Calculated properties

compound	symmetry	system	expt.	functional	remark	result
cubic LiAlO2	Fd-3m	-	-	r2SCAN	-	shear modulus 131.8 GPa; Young's modulus 314 GPa
trigonal LiMg4Sn2B6	P-3m1	-	-	r2SCAN	-	logarithmic mean energy of the phonons that couple in r2SCAN 29.6 meV; London penetration depth without defects in r2SCAN 41 nm; coherence length without defects in r2SCAN 104 nm; spread of the superconducting gap over the Fermi surface in r2SCAN 352 %; product of λ and the phonons' mean square energy in r2SCAN 1794 meV²
Pd	-	under 8 GPa	Pd (Fm-3m) at ambient pressure: band gap 0 eV (a metal, no gap)	WC	-	calculated band gap 0.00 eV
K3LuBr6	C2/c	-	-	r2SCAN+rVV10	-	volume 33.8 Å³ per atom
MoSeTe	P-3m1	sheet, 1 layer	-	optB88-vdW	-	cleavage energy 0.38 J/m²
trigonal CsKSn2P2	P3m1	superlattice period 1 + 1	-	r2SCAN	-	energy of formation -0.43 eV per atom
RbAlS2	C2/c	-	-	PBE	-	density 2.45 g/cm³; cohesive energy 3.90 eV/atom
monoclinic RbTeO2F	P21/m	-	-	HSE06	-	calculated least direct gap 4.39 eV
tetragonal RbLi2F3	I4/mmm	-	-	r2SCAN0	-	calculated band gap 10.97 eV
KTiF3	Pnma	-	-	a study of an altermagnet's splitting in HSE06 (with r2SCAN+U's k-mesh correction)	from a coarse k-mesh	mean altermagnetic splitting in HSE06 0.001 eV
Rb3As7	P21	-	-	r2SCAN+rVV10	-	energy of formation -0.42 eV per atom
tetragonal Pt2Si	I4/mmm	+1% equibiaxial strain in (001), other strain components zero	Pt2Si (I4/mmm): resistivity 35.2 μΩ cm (film, 295 K, four-point probe)	PBEsol	-	resistivity at 300 K 4.6 μΩ cm
orthorhombic Cd(OH)2	Imm2	-	Cd(OH)2 (hexagonal, P-3m1): density 4.79 g/cm³	r2SCAN+D4	-	density 4.84 g/cm³
Ca2MgS3	P-3m1	-	-	r2SCAN+rVV10	-	bulk modulus 68 GPa
trigonal YInN2	P3m1	-	-	PBEsol	-	lowest optical phonon at the zone centre (negative if imaginary) 104.0 cm⁻¹
δ-Al3Ni2	-	uniaxially strained by +2% along [0001]	-	SevenNet-0 (machine-learned potential)	-	energy relative to the unstrained cell 2.949 meV/atom; uniaxial stress, positive in tension 3.272 GPa
BaTi2As2O	P4/mmm	-	-	r2SCAN	-	volume 20.2 Å³ per atom
trigonal YCrTeO6	P-31c	-	-	PBEsol+DMFT at 600 K	-	magnetic ions' share of the states at the poorer edge of the gap by DMFT, taken as 0 if there is no gap or a wide band sets it 66 %; mean lasting moment of the Cr atoms by DMFT 2.9 μB
cubic Ta2WRe	Fm-3m	-	-	r2SCAN	-	density 18.45 g/cm³; energy above competing phases 16 meV/atom; cohesive energy 8.17 eV/atom; states at Fermi level 0.42 per eV per atom
monoclinic KGeBrF2	P21	-	-	r2SCAN+rVV10	-	net moment 0.00 μB per atom
Ta2O5	I4/mmm	-	Ta2O5 (phase not stated): band gap 4.0 eV (approximate)	HSEsol	-	calculated band gap 3.05 eV
rhombohedral KCrTe2	R-3m	-	-	r2SCAN	-	energy of formation -0.81 eV per atom
tetragonal Ca2Mg2Hg	I4/mmm	-	-	r2SCAN, from the optical spectrum	-	plasma energy of the free electrons 5.49 eV
cubic double perovskite Ba2FeMoO6	-	double counting: fixed, kelvin: 600	-	PBEsol+DMFT at 600 K with a fixed double counting, paramagnetic	-	paramagnet's gap by DMFT 0.4 eV; paramagnet's largest lasting local moment along one axis by DMFT 3.8 μB; largest instantaneous local moment along one axis by DMFT 3.82 μB
SrNiGa3	Cmcm	-	-	r2SCAN	-	volume 18.9 Å³ per atom
tetragonal AuAl2	I4/mcm	-	-	r2SCAN	-	net moment 0.00 μB per atom
rhombohedral YAgS2	R-3m	-	-	r2SCAN	-	electronic permittivity 6.79; lowest optical vibration 40 cm⁻¹; highest vibration at Γ, with the longitudinal shift 307 cm⁻¹; frequency of Ag in step with its own copies 45 cm⁻¹
Pd2GeSi	P4/mmm	-	-	LDA	doubtful: it includes the strain energy of another functional's geometry	energy of formation -0.34 eV per atom
PbFCl-type LaOCl	-	-	-	HSE06	-	calculated band gap 5.70 eV
orthorhombic AcNi4Pb	Cmmm	double counting: fixed, kelvin: 600	-	PBEsol+DMFT at 600 K with a fixed double counting	-	magnetic ions' share of the states at the poorer edge of the gap by DMFT, taken as 0 if there is no gap or a wide band sets it 0.0 %
orthorhombic BaGe	Cmcm	-	-	PET-OMAD-S (machine-learned potential)	-	lowest optical phonon at the zone centre (negative if imaginary) 61.30 cm⁻¹
hexagonal MnPdGe	P-62m	-	saturation moment per atom 1.167 μB (powder, 6 K, saturation magnetization)	PBE	-	largest atomic moment 3.43 μB; magnetisation 0.84 T; size of the spin polarisation at Fermi level 49 %; lead of parallel spins over the best other order 87 meV per magnetic atom